Simulation summary

## Li7Ge2 in #65
r²SCAN results
shear modulus: 29.0 GPa
Young's modulus: 67.2 GPa
Poisson ratio: 0.16
density: 2.38 g/cm³
hydrostatic bulk modulus: 32.7 GPa
universal anisotropy index: 1.9
measured: density 2.25 g/cm³

## Ba2Zn2As2O in #194
r²SCAN results
shear modulus: 36.7 GPa
Young's modulus: 91.2 GPa
Poisson ratio: 0.24
density: 5.82 g/cm³
hydrostatic bulk modulus: 58.6 GPa
universal anisotropy index: 0.17

## Cs2SnGe3O9 in P63/m
r²SCAN results
shear modulus: 40.5 GPa
Young's modulus: 103 GPa
Poisson ratio: 0.27
density: 5.09 g/cm³
hydrostatic bulk modulus: 72.1 GPa
universal anisotropy index: 0.09

## NiCo2(AsO4)2 in P21/c
r²SCAN+U results
shear modulus: 46 GPa
Young's modulus: 119 GPa

## Al2Hf5N3 in #166
r²SCAN results
shear modulus: 131 GPa
Young's modulus: 316 GPa
Poisson ratio: 0.21
density: 11.1 g/cm³
hydrostatic bulk modulus: 181 GPa
universal anisotropy index: 0.07

## Ti4MoC4 in #87
r²SCAN results
shear modulus: 154 GPa
Young's modulus: 377 GPa
Poisson ratio: 0.23
density: 5.54 g/cm³
hydrostatic bulk modulus: 230 GPa
universal anisotropy index: 0.16

## La2GeB2O8 in Pbcn
r²SCAN results
shear modulus: 65.7 GPa
Young's modulus: 169 GPa
Poisson ratio: 0.29
density: 5.43 g/cm³
hydrostatic bulk modulus: 130 GPa
universal anisotropy index: 0.18

## BiGeTe3 in #12
r²SCAN+rVV10 results
shear modulus: 20.0 GPa
Young's modulus: 49.3 GPa
Poisson ratio: 0.23
density: 6.87 g/cm³
hydrostatic bulk modulus: 30.6 GPa
universal anisotropy index: 2.0

## BeV2O4 in #14
r²SCAN+U results
shear modulus: 108 GPa
Young's modulus: 277 GPa

## Ti6Ni7 in R-3m
r²SCAN results
shear modulus: 87.2 GPa
Young's modulus: 225 GPa
Poisson ratio: 0.29
density: 6.87 g/cm³
hydrostatic bulk modulus: 179 GPa
universal anisotropy index: 0.25

## BaSr2Ga2Si2 in #71
r²SCAN results
shear modulus: 34.9 GPa
Young's modulus: 83.5 GPa
Poisson ratio: 0.20
density: 4.27 g/cm³
hydrostatic bulk modulus: 46.0 GPa
universal anisotropy index: 0.11

## Y3Ni8Ir in #166
r²SCAN results
shear modulus: 61.0 GPa
Young's modulus: 162 GPa
Poisson ratio: 0.32
density: 8.86 g/cm³
hydrostatic bulk modulus: 154 GPa
universal anisotropy index: 0.25

## Tm3CrO6 in #148
r²SCAN+U results
shear modulus: 75 GPa
Young's modulus: 196 GPa

## CaZn3Ga in #107
r²SCAN results
shear modulus: 29.7 GPa
Young's modulus: 77.3 GPa
Poisson ratio: 0.30
density: 5.45 g/cm³
hydrostatic bulk modulus: 64.4 GPa
universal anisotropy index: 0.33

## YbMg2Bi2 in #164
r²SCAN+rVV10 results
shear modulus: 27.4 GPa
Young's modulus: 67.6 GPa
Poisson ratio: 0.23
density: 7.27 g/cm³
hydrostatic bulk modulus: 41.9 GPa
universal anisotropy index: 0.18
measured: bulk modulus 37.6 GPa (synchrotron XRD in a diamond anvil cell)

## Fe2AlB2 in #127
r²SCAN results
shear modulus: 174 GPa
Young's modulus: 425 GPa
Poisson ratio: 0.22
density: 6.05 g/cm³
hydrostatic bulk modulus: 255 GPa
universal anisotropy index: 0.02
measured: Fe2AlB2 (Cmmm): shear modulus 107.7 GPa (298 K, mechanical resonance), Young's modulus 264.5 GPa (298 K, mechanical resonance), Poisson's ratio 0.23 (polycrystal, 298 K, resonance), bulk modulus 162.4 GPa (298 K, mechanical resonance)

## Rh2IrS6 in #12
r²SCAN results
shear modulus: 72.1 GPa
Young's modulus: 181 GPa
Poisson ratio: 0.25
density: 6.66 g/cm³
hydrostatic bulk modulus: 115 GPa
universal anisotropy index: 0.59

## Sr3La3Si4 in #38
r²SCAN results
shear modulus: 32.0 GPa
Young's modulus: 78.4 GPa
Poisson ratio: 0.23
density: 4.42 g/cm³
hydrostatic bulk modulus: 47.7 GPa
universal anisotropy index: 0.08

## Co6GaGe in P-6m2
r²SCAN results
shear modulus: 43 GPa
Young's modulus: 118 GPa

## WN in Pm-3m
r²SCAN results
shear modulus: 246 GPa
Young's modulus: 604 GPa
measured: WN (phase not stated): Young's modulus 390 GPa (single crystal)

## Ir4Zn3Si in #139
r²SCAN results
shear modulus: 110 GPa
Young's modulus: 287 GPa
Poisson ratio: 0.31
density: 15.5 g/cm³
hydrostatic bulk modulus: 249 GPa
universal anisotropy index: 0.05

## Ti5Si3B in #193
r²SCAN results
shear modulus: 121 GPa
Young's modulus: 291 GPa
Poisson ratio: 0.20
density: 4.43 g/cm³
hydrostatic bulk modulus: 160 GPa
universal anisotropy index: 0.02

## Pt4GaSi3 in #6
r²SCAN results
shear modulus: 77.8 GPa
Young's modulus: 205 GPa
Poisson ratio: 0.32
density: 12.7 g/cm³
hydrostatic bulk modulus: 184 GPa
universal anisotropy index: 0.39

## Ti2Se in Pnnm
r²SCAN results
shear modulus: 76.2 GPa
Young's modulus: 192 GPa
Poisson ratio: 0.26
density: 5.96 g/cm³
hydrostatic bulk modulus: 133 GPa
universal anisotropy index: 0.19